DFT results

Experiment gives BaMgF4 (Cmc21) a bulk modulus of 60.65 GPa (orthorhombic, 293 K, adiabatic, Hill average of measured single-crystal constants, ultrasonic pulse).
Task: estimate the r2SCAN result for BaMgF4 (Cmc21).
Answer: bulk modulus K 61 GPa

Task: estimate the r2SCAN result for AuGeS (Amm2, no. 38).
Answer: Drude plasma energy ħΩ_p 4.97 eV, Fermi-surface rms average of v$_{F}$ 7.50 ×10⁵ m/s, bulk resistivity × electron mean free path 16.3 ×10⁻¹⁶ Ω m², min. plasma freq. 3.33 eV, ħω_p (max) 6.01 eV and product of bulk resistivity and mean free path (ρ$_{0λ}$) along the optimal axis 11.8 ×10⁻¹⁶ Ω m²

Task: estimate the r2SCAN result for LaPaPt$_{2}$Ge$_{2}$ (P$\bar{3}$m1, no. 164).
Answer: ε$_{1}$ at 633 nm 5.2 and ε$_{2}$ at 633 nm 14

Task: estimate the r2SCAN result for GdAu$_{3}$Al$_{7}$ (R$\bar{3}$c, no. 167).
Answer: magnetic moment per atom 0.0 μ_B/atom

Task: estimate the r²SCAN with HSE06 band edges result for a C atom occupying a P lattice site (C$_{\mathrm{P}}$) in Sr$_{3}$(BO$_{3}$)P (P6$_{3}$/mmc, no. 194) (at the chemical potential limit most favorable to the defect).
Answer: formation energy at the VBM for charge state +2 2.53 eV, formation energy at the VBM for charge state +1 2.75 eV, formation energy at the VBM for charge state 0 3.71 eV and formation energy at the VBM for charge state -1 5.58 eV

Q: What does r2SCAN give for Nb$_{5}$Cu$_{4}$Ge$_{4}$ (I4/m, no. 87)?
A: The n(Nb 4d) per atom summed over filled states is 4.3, the centroid of the occupied Nb 4d PDOS (E$_{F}$ = 0) is -2.34 eV, the n(Cu 3d) per atom summed over filled states is 9.7, the centroid of the occupied Cu 3d PDOS (E$_{F}$ = 0) is -3.57 eV, the n(Ge 4s) per atom summed over filled states is 1.3 and the centroid of the occupied Ge 4s PDOS (E$_{F}$ = 0) is -9.81 eV.

Task: estimate the r2SCAN result for cristobalite-type BPO$_{4}$.
Answer: static k value 5

Q: What does LDA give for TeSePtS$_{6}$ (Cm, no. 8) (remark: doubtful: it includes the strain energy of another functional's geometry)?
A: The E$_{mix}$ (ref. Te$_{2}$PtS$_{6}$ and Se$_{2}$PtS$_{6}$, both C2/m) is 10.83 meV atom⁻¹.

Q: What does r2SCAN give for ScMnCu$_{4}$ (F$\bar{4}$3m, no. 216)?
A: The n(Sc 3d) per atom summed over filled states is 2.0, the centroid of the occupied Sc 3d PDOS (E$_{F}$ = 0) is -2.25 eV, the n(Mn 3d) per atom summed over filled states is 5.4, the centroid of the occupied Mn 3d PDOS (E$_{F}$ = 0) is -3.62 eV, the n(Cu 3d) per atom summed over filled states is 9.7 and the centroid of the occupied Cu 3d PDOS (E$_{F}$ = 0) is -3.28 eV.

Q: What does r²SCAN+rVV10 with HSE06 band edges give for cubic Au(110) on cubic Y$_{3}$Al$_{5}$O$_{12}$(110) (remark: this method failed a lab check: a barrier's change between two metals on one substrate)?
A: The electron barrier height is 3.33 eV and the hole barrier height is 2.91 eV.

Q: What does r²SCAN+rVV10 give for a tetragonal MgF$_{2}$(110)/cubic SiC$_{2}$N$_{4}$(110) stack?
A: The minimum interfacial distance is 2.19 Å.

Task: estimate the PBEsol result for KAgTe (P4/nmm).
Answer: heat of formation -0.6 eV per atom

Task: estimate the rev-vdW-DF2 result for a (10-10) film of BaO (about 8 Å thick, with Ca for the outermost Ba).
Answer: conduction band minimum below the vacuum level 2.4 eV

Q: What does r2SCAN give for La$_{2}$RhCuGe$_{4}$ (Amm2, no. 38)?
A: The elastic constant C$_{44}$ is 55.7 GPa, the elastic constant C$_{55}$ is 54.7 GPa and the elastic constant C$_{66}$ is 44.7 GPa.

Task: estimate the r2SCAN result for Y$_{5}$Zr (Cm, no. 8).
Answer: magnetic moment per atom 0.0 μ_B/atom

Task: estimate the r2SCAN result for Hf$_{2}$Ti$_{3}$Ir (P6$_{3}$/mmc, no. 194).
Answer: magnetic moment per atom 0.2 μ_B/atom

Q: What does DD-RSH-CAM give for a Cl atom occupying a S lattice site (Cl$_{\mathrm{S}}$) in KNbS$_{2}$ (P6$_{3}$/mmc, no. 194)?
A: The (0/+) donor level above the valence band is 0.84 eV and the (0/+) donor level below the conduction band is 0.53 eV.

Task: estimate the r²SCAN and r²SCAN+rVV10 result for Bi$_{2}$OSe$_{2}$ (Cmc2$_{1}$, no. 36) (remark: signs depend on the cell's orientation).
Answer: ionic contribution to the Pockels coefficient r$_{33}$ -7.03 pm/V, ionic contribution to the Pockels coefficient r$_{51}$ 6.83 pm/V, ionic contribution to the Pockels coefficient r$_{23}$ 3.52 pm/V, ionic contribution to the Pockels coefficient r$_{42}$ 3.41 pm/V and ionic contribution to the Pockels coefficient r$_{13}$ -0.97 pm/V

Task: estimate the PET-OMAD-S (machine-learned potential) result for C$_{3}$Si$_{5}$Ge$_{8}$ (R3m, no. 160).
Answer: volume per atom 18 Å3/atom

When C4H9N3O6 (P1) is measured, the volume is 9.49 Å³/atom (293 K, diffraction).
Task: estimate the r²SCAN+rVV10 result for C$_{4}$H$_{9}$N$_{3}$O$_{6}$ (P1, no. 1).
Answer: volume per atom 9 Å3/atom

Q: What does r²SCAN+U give for Ba$_{3}$CrNb$_{2}$O$_{9}$ (P$\bar{3}$m1, no. 164)?
A: The magnetic moment at the Cr site is 2.33 μB and the magnetic moment at the Nb site is -0.20 μB.

Task: estimate the HSE06 result for MgTi2C (R3m).
Answer: electronic DOS in a window of about ±0.2 eV centered on the Fermi energy 0.440 states/eV per atom and mean Fermi velocity ⟨v$_{F}$⟩ 4.160 10⁵ m/s

Task: estimate the r2SCAN result for MgTeO4 (P2/c).
Answer: B/G ratio 1.65, v$_{l}$ 6.86 km/s, v$_{t}$ 3.97 km/s, mean sound speed 4.40 km/s, Θ$_{D}$ 589 K and minimum lattice thermal conductivity 1.7 W m-1 K-1

Q: What does r2SCAN give for Mg$_{2}$VO$_{3}$(PO$_{4}$) (Cm, no. 8)?
A: The static k value is 10.